Calculated properties

Zn3Mn3(AsO4)4 (space group P21/c) was studied in r²SCAN+U, where its net spin moment equals 0.00 μB/atom. the crystalline Mo3ZrC4/a-Al2O3 interface was studied in r2SCAN (remark: a learned potential made the glass; this method failed its lab check), where its effective work function of the metal on the dielectric equals 4.016 eV. B19 VPt (space group Pmma) (+3.6% uniaxial strain along [100]) was studied in MEAM (force field), where its mean atomic volume equals 14.3 A^3/atom. Measurements on unstrained VPt (P4/mmm) find a volume of 14.08 Å³/atom (diffraction). CaAuZn2Si (space group I4mm) (-1.2% uniaxial strain along [100]) was studied in r2SCAN (remark: without LO-TO splitting), where its maximum zone-center phonon frequency (no LO-TO splitting) equals 336 cm-1. S on the In site in InAsS3 (space group Pnma) (in the growth that favours it most) was studied in r²SCAN+rVV10 with HSE06 band edges (remark: further charges may be stable), where its formation energy ΔEf with the Fermi level at the center of the bandgap equals 0.77 eV. NbCd3 (space group Pm-3m) was studied in r2SCAN, where its density equals 9.142 g/cc, its average nearest-neighbour interatomic distance equals 3.023 Å, its lattice parameter a equals 4.275 Å and its average nearest-neighbor distance at the 12-coordinate Cd site equals 3.023 Å. Experiment gives NbCd3 (Pm-3m) a = 4.215 Å (ordered Cu3Au type). Within r2SCAN, Li4P2O7 (space group P-1) is found to have an incompressibility of 58 GPa. Within r²SCAN+rVV10, TiO2(101) [I41/amd]/Al6Ge5(10-11) [R-3c] is found to have a shortest distance across the interface of 1.76 Å and a potential step due to the interface dipole of 0.787 eV.